Calculated properties

Compound, Space group, Case, experiment, Method, Volume per atom [Å³/atom]
MgScGa, Pnma, -, -, PBEsol, 19.6
cuspidine-type Sr₄Si₂O₇F₂, -, -, -, r2SCAN, 15.6
Zr8Pb3C7, P-3m1, -, -, r2SCAN, 16.4
Nb₄Ni₃Rh₅, Pm, -, -, PBEsol, 14.1
GeSi2, I-4m2, -1.2% uniaxial strain along [001], -, PET-OMAD-S (machine-learned potential), 20.7
Li₄Zn₄AsP₃, Cm, -, -, r2SCAN+D3(BJ)-ATM, 15.1
Sc₃Cu₂Zn, P4/mmm, uniaxially strained by +1% along [110], -, PBEsol, 17.1
Si₅CGe₄, R3m, -, -, r2SCAN, 19.1
BaRuRhP₂, I4̄m2, -, -, LAK, 20.7
epsilon-bismuth oxide, -, uniaxially strained by -1% along [100], "unstrained Bi2O3 (Pccn): volume = 17.62 Å³/atom (293 K, diffraction)", r2SCAN, 18.0
MgZr₂Fe, P4/mmm, -, -, r2SCAN, 19.7
scandium(III) selenide (Sc₂Se₃), Fddd, -, -, r2SCAN+rVV10, 23.9
tin monoxide (SnO), Cmce, -, "SnO (P4/nmm): volume = 18.13 Å³/atom (296 K, diffraction)", optB86b-vdW, 17.8
CaNiPdAl₅, Imm2, -, -, r2SCAN, 17.4
La₄Tl₃, I4/mmm, -, -, r2SCAN, 32.7
HfBe₂, P6/mmm, -, -, PBEsol, 12.8
CsCuClBr, Cmcm, -, -, PBEsol, 29.0
LaIrAuSn₂, P2₁/m, -, -, r2SCAN, 23.1
Al4Ta3NbO16, C2, -, -, MACE-MPA-0 (machine-learned potential), 10.4
Ag5Au4, I4/mmm, -, -, r2SCAN, 17.4
Ca₈La₄Ni₃Ti₆N₁₈, C2/m, -, -, r2SCAN, 14.7
pentacopper silicide (Cu₅Si), P6̄2m, -, -, r2SCAN, 11.6
In₃SbTe₆, P2₁/m, -, -, r2SCAN+rVV10, 32.6
BaBiF6, R-3m, at 8 GPa, -, PET-OMat-S (machine-learned potential), 15.2